DFT results

rVV10 predicts that InB2N3 [R32, rhombohedral] has a calculated bandgap energy of 0.00 eV.
WC gives Al2CuCo2 [I4/mmm, tetragonal] a calculated bandgap energy of 0.00 eV.
HSE06 hybrid DFT gives CaH2 (calcium hydride) [Fm-3m, cubic] a calculated bandgap energy of 1.06 eV.
HSE06@PBE gives BaS3 (barium trisulfide) [P-421m, tetragonal] (-3% isotropic strain within the (110) plane) a calculated bandgap energy of 2.24 eV. Experiment gives BaS3 (P-421m) a band gap of 2.51 eV (nanostructure, diffuse reflectance).
HSE06 with spin-orbit coupling predicts that Ge2Br [P-3m1, trigonal] has a calculated bandgap energy of 0.75 eV.
r2SCAN meta-GGA predicts that Bi2OsSc6 [P-62m, hexagonal] has a calculated bandgap energy of 0.00 eV.
DFT (PBE) gives RuGeS (100) [Pmn21, orthorhombic] (5.9 Å thin film) (remark: doubtful: the gap is so narrow that the bands may be crossed or inverted) a calculated bandgap energy of 0.09 eV.
vdW-DF2 gives NaNCO [R3m, rhombohedral] a calculated bandgap energy of 4.18 eV.
r2SCAN meta-GGA predicts that Mg2VMoO6 [P21/c] has a calculated bandgap energy of 0.08 eV.
r2SCAN+U predicts that CsMnBr4 [R-3] has a calculated bandgap energy of 0.58 eV.
PW91 predicts that body-centered tetragonal indium (pressure: 4 GPa) has a calculated bandgap energy of 0.00 eV. Experimentally, In (I4/mmm) at ambient pressure has a band gap of 0 eV (a metal, no gap).
HSE06 hybrid DFT gives TiCuLi3Se4 [P-42m, tetragonal] a calculated bandgap energy of 2.37 eV.
HSE06 hybrid DFT predicts that trigonal magnesium arsenide has a calculated bandgap energy of 1.52 eV. As measured, Mg3As2 (cubic, Ia-3) has a band gap of 2.6 eV.
r2SCAN+rVV10 gives Co3O2(BO3) [Pbam] a calculated bandgap energy of 0.72 eV.
HSE06 hybrid DFT predicts that AgTlP2S6 [P-31c, trigonal] has a calculated bandgap energy of 1.08 eV.
PBE0 predicts that InScCdO4 [R3m, rhombohedral] (+1.5% uniaxial deformation along [0001]) has a calculated bandgap energy of 3.20 eV.
HSEsol gives Sr4BaO5 [C2/m, monoclinic] a calculated bandgap energy of 4.26 eV.
r2SCAN+rVV10 gives CoK2IO6 [I4/mmm, tetragonal] a calculated bandgap energy of 0.57 eV.
PBE+D4 predicts that PbCl2-type calcium fluoride has a calculated bandgap energy of 7.50 eV. In experiments on CaF2 (Fm-3m), the band gap is 11.8 eV (indirect).
HSE06@PBE predicts that SnSiO4 [I-4, tetragonal] (-2.4% uniaxial deformation along [001]) has a calculated bandgap energy of 5.13 eV.
r2SCAN+rVV10 gives AuK2Sb [Cmcm, orthorhombic] a calculated bandgap energy of 1.19 eV.
HSE06 hybrid DFT gives LuAgLi2Cl6 [C2/m, monoclinic] a calculated bandgap energy of 4.98 eV.
r2SCAN+rVV10 predicts that TlRbBr3 [C2/m, monoclinic] has a calculated bandgap energy of 1.84 eV.
HSE06+D3 gives HfSe2 (hafnium diselenide) [P-3m1, trigonal] a calculated bandgap energy of 0.82 eV. Measurements on HfSe2 (P-3m1) find a band gap of 1.1 eV.